DFT results

a Pourbaix diagram (r²SCAN+U, with tabulated energies of ions and oxides) predicts that Co3(PO4)2(OH)2 in P-1 (pH: 7) has a thermodynamic driving force for aqueous decomposition at pH 7 and a potential of 1.23 V of 0.10 eV atom⁻¹, an atomic fraction lost to dissolution or gas evolution at pH 7 and 1.23 V (excluding O and H) of 40 % and a volume of oxygen-bearing solid decomposition products relative to the original volume at 1.23 V and pH 7 of 0.5.